Ionization energy
- Cr: 6.77 eV
- S: 10.36 eV
- Ca: 6.11 eV
- Es: 6.37 eV
- Pm: 5.58 eV
- Hf: 6.83 eV
- Re: 7.83 eV
- Sm: 5.64 eV
- Sr: 5.69 eV
- Lu: 5.43 eV